Simulation summary

According to DFT (r2SCAN), cubic copper(I) tetracyanoborate (CuBC₄N₄) (P4̄3m) has a cell volume per atom of 16 Å³ per atom.
At the DFT-PBEsol level, wurtzite boron nitride (at 8 GPa) shows a cell volume per atom of 6 Å³ per atom. Measurements on BN (F-43m) at ambient pressure find a volume of 5.91 Å³/atom (diffraction).
At the DFT (r2SCAN) level, TiTcSi (P4/nmm) shows a cell volume per atom of 15 Å³ per atom.
According to DFT (r2SCAN), hexagonal Co₃Ni₂Y (P6/mmm) has a cell volume per atom of 14 Å³ per atom.
According to DFT (r2SCAN), trigonal S₂TeTm₂ (P3̄m1) has a cell volume per atom of 26 Å³ per atom.
At the Stillinger-Weber (force field) level, wurtzite zinc sulphide (at 10 GPa) shows a cell volume per atom of 18 Å³ per atom. Experiment gives ZnS (P63mc) at ambient pressure a volume of 19.81 Å³/atom (diffraction).
According to r2SCAN+rVV10, orthorhombic chlorogermane (GeH₃Cl) (Cmc2₁) has a cell volume per atom of 16 Å³ per atom.
At the DFT (r2SCAN) level, tetragonal SiU₂ (I4/mcm) shows a cell volume per atom of 21 Å³ per atom.
According to DFT (r2SCAN), RhSbTe (P213) has a cell volume per atom of 22 Å³ per atom.
At the optB88-vdW level, aluminum nitride (AlN) (at 4.5 GPa) shows a cell volume per atom of 10 Å³ per atom. As measured, AlN (P63mc) at ambient pressure has a volume of 10.43 Å³/atom (diffraction).
At the DFT (r2SCAN) level, La3Mn2Si2H5 (I4/mmm) shows a cell volume per atom of 15 Å³ per atom.
At the DFT (r2SCAN) level, orthorhombic cesium hydrogen difluoride (CsHF₂) (Immm) shows a cell volume per atom of 21 Å³ per atom.
At the DFT-PBE level, monoclinic B₇H₃O₉ (C2) shows a cell volume per atom of 27 Å³ per atom.
According to DFT (r2SCAN), BaMgIn3 (I-4m2) has a cell volume per atom of 30 Å³ per atom.
According to r2SCAN+rVV10, orthorhombic Br₂GeIRb (Amm2) has a cell volume per atom of 36 Å³ per atom.
According to r2SCAN+rVV10, monoclinic Ag₂Ba₃Te₄ (Cm) has a cell volume per atom of 36 Å³ per atom.
According to DFT (r2SCAN), rhombohedral CuHgRa₂ (R3m) has a cell volume per atom of 43 Å³ per atom.
At the PET-MAD-S 1.6 (machine-learned potential) level, rhombohedral ordered Ga₀.₅Al₀.₅N (R3m) (+0.8% biaxial strain in the (0001) plane) shows a cell volume per atom of 11 Å³ per atom.
According to DFT-PBEsol, TiP-type ZrAs (P63/mmc) (at 8 GPa) has a cell volume per atom of 19 Å³ per atom. Experimentally, ZrAs (P63/mmc) at ambient pressure has a volume of 20.16 Å³/atom (diffraction).
According to DFT-PBEsol, PtGe (P63/mmc) has a cell volume per atom of 17 Å³ per atom. In the lab, PtGe (Pnma) shows a volume of 16.14 Å³/atom (diffraction).
According to r2SCAN+rVV10, rhombohedral BBe₂F₂LiO₃ (R32) has a cell volume per atom of 14 Å³ per atom.
At the DFT-PBEsol level, nitratine (sodium nitrate) (R3̄c) (at 2.5 GPa) shows a cell volume per atom of 12 Å³ per atom. Experiment gives NaNO3 (R-3c) at ambient pressure a volume of 12.48 Å³/atom (293 K, diffraction).
At the DFT-PBE level, cubic Cl₆Cs₃Sc (Fm3̄m) shows a cell volume per atom of 39 Å³ per atom. As measured, Cl6Cs3Sc (Fm-3m) has a volume of 34.44 Å³/atom (293 K, diffraction).
At the r2SCAN+rVV10 level, tetragonal MgRhRuSb (P4/nmm) shows a cell volume per atom of 15 Å³ per atom.